Computed values

At the r²SCAN+D3(BJ)-ATM level, KZrNO5 (C2/c) shows a direction-averaged optical dielectric constant of 3.733 and a direction-averaged n(0) of 1.932.
At the r²SCAN+U+rVV10 level, VSn₂BaCl₈ (#2) shows an energy above the hull (EAH) of 52 meV/atom, a density of 3.74 g/cm³ and a spin-orbit-corrected formation energy per atom of -1.659 eV per atom.
According to r²SCAN+U+rVV10 shifted to the HSE06 gap, W₂K₄OCl₁₀ (#139) has an absorption threshold for vertical transitions at α = 10 μm⁻¹ of 1.84 eV and a limiting efficiency of a 0.5-micrometre-thick solar cell based on the direct absorption spectrum of 16.3 %.
At the DD-RSH-CAM level, a K dopant on a Ba site (K_Ba) in Hf₂BaO₅ (#12) (Wyckoff site 2a, x = 0, y = 0, z = 0) (remark: further charges may be stable) shows an acceptor ionization energy (0/-1) of 1.94 eV and an Ec − ε(0/-1) of 4.56 eV.
At the DFT (r2SCAN) level, Sn₂Fe₂Y₂C (#12) shows an enthalpy of formation of -0.4 eV per atom.
At the hybrid DFT (HSE06) level, a Sn antisite on the Mg site (Sn_Mg) in beta-NaFeO2-type magnesium tin nitride (remark: further charges may be stable) shows an Ec − ε(+2/+1) of 0.12 eV, an ε(+1/0) − Ev of 2.24 eV and a donor ionization energy (+1/0) of 0.03 eV.
According to hybrid DFT (HSE06), an In₂CuAgSe₄(101) slab (#82) (terminated by Ag over Se, from the bulk band edges) has an E_vac − E_CBM of 4.8 eV.
At the DFT (r2SCAN) level, Ca3Ru (Pnma) shows a small-sphere absorption in water over the 400–700 nm range of 24 μm²/μm³ and a small-sphere absorption in water over the 700–1350 nm range of 6.5 μm²/μm³.
At the DFT (r2SCAN) level, Nb₄SbS₈ (#194) shows an ε″ (interband, 0.5 eV) of 2.2, an ε″ (interband, 0.75 eV) of 4.5, an ε″ (interband, 1 eV) of 5.6, an ε″ (interband, 1.25 eV) of 4.3, an ε″ (interband, 1.5 eV) of 5.1 and an ε″ (interband, 2 eV) of 7.9.
At the DFT-PBEsol level, Zr4O (Pm-3m) shows a λep of 0.403 and a mean free path of electrons at 300 K of 5.917 nm.
At the r²SCAN+rVV10 with HSE06 band edges level, a vanadium dopant on a Ga site in GaIn₂BiS₆ (#11) (growth conditions giving the lowest defect formation energy) shows a defect formation energy of the +2 charge state for EF at the valence band edge of -1.00 eV, a defect formation energy of the +1 charge state for EF at the valence band edge of -0.08 eV, a defect formation energy of the 0 charge state for EF at the valence band edge of 1.01 eV and a defect formation energy of the -1 charge state for EF at the valence band edge of 3.38 eV.
At the r²SCAN+rVV10 level, Pu₃Cs₃SbSe₈ (#166) shows a size of the Sb NMR quadrupolar coupling CQ of 51.0 MHz and a position of the highest-frequency peak in the antimony NQR spectrum of 15.3 MHz.
At the r²SCAN+rVV10 with HSE06 band edges level, AlPO₄(0001) (P3₁21) contacted by Sn(110) (I4₁/amd) (remark: this method failed a lab check: a barrier's change between two metals on one substrate) shows an n-type Schottky barrier height of 2.91 eV and a p-type Schottky barrier height of 4.93 eV.
At the DFT (r2SCAN) level, CaSi/BP(001) shows an interfacial energy per unit area (γ_int) of 0.13 J/m2.
According to DFT (r2SCAN), Zn₂Ni₃Ca₂ (#12) has an ε″ (interband, 0.5 eV) of 62, an ε″ (interband, 0.75 eV) of 40, an ε″ (interband, 1 eV) of 35, an ε″ (interband, 1.25 eV) of 28, an ε″ (interband, 1.5 eV) of 25 and an ε″ (interband, 2 eV) of 18.
According to DFT (r2SCAN), In₂Rh₂Ba (#129) has a mean Ba Bader volume of 25.8 Å^3, a mean Rh Bader volume of 24.7 Å^3 and a mean In Bader volume of 21.5 Å^3.
According to DFT (r2SCAN), Pd2Sn3 (P63/mmc) has a volume per atom of 22 Å^3/atom.
In the lab, Cu2CsI3 (Cmcm) shows a volume of 34.94 Å³/atom (diffraction). At the PBE0 level, Cu₂CsI₃ (#63) shows a volume per atom of 38 Å^3/atom.
According to r²SCAN + spin-orbit coupling, hole transport in CuYOSe (#129) has a Seebeck coefficient at 300 K and a carrier concentration of 1e+18 cm⁻³ of 554 uV/K, a Seebeck coefficient at 300 K and a carrier concentration of 1e+19 cm⁻³ of 361 uV/K, a Seebeck coefficient at 300 K and a carrier concentration of 1e+20 cm⁻³ of 194 uV/K and a Seebeck coefficient at 300 K and a carrier concentration of 1e+21 cm⁻³ of 72 uV/K.
According to r²SCAN+U, MnRbO₂ (#2) has a total magnetic moment per atom of 0.0 μB per atom.
At the r²SCAN+rVV10 with HSE06 band edges level, Ca₄As₂O(101) (I4/mmm) contacted by TaSi₂(101̄1) (P6₄22) (remark: this method failed a lab check: a barrier's change between two metals on one substrate) shows an n-type Schottky barrier height of 0.89 eV and a p-type Schottky barrier height of 0.97 eV.
At the DFT-PBE level, Al₃Pd₂Sm (#191) shows an enthalpy of formation of -0.8 eV per atom.
According to r²SCAN with HSE06 band edges, N on O's site in thortveitite (Sc2Si2O7) (C2/m) (site 4i at 0.39 0 0.72, in the growth that favours it most) (remark: further charges may be stable) has a formation energy ΔEf with the Fermi level at the center of the bandgap of 2.05 eV.
According to DFT (r2SCAN), Co₃TaTi₂ (#74) has a m(Ta) of 0.13 Bohr magnetons.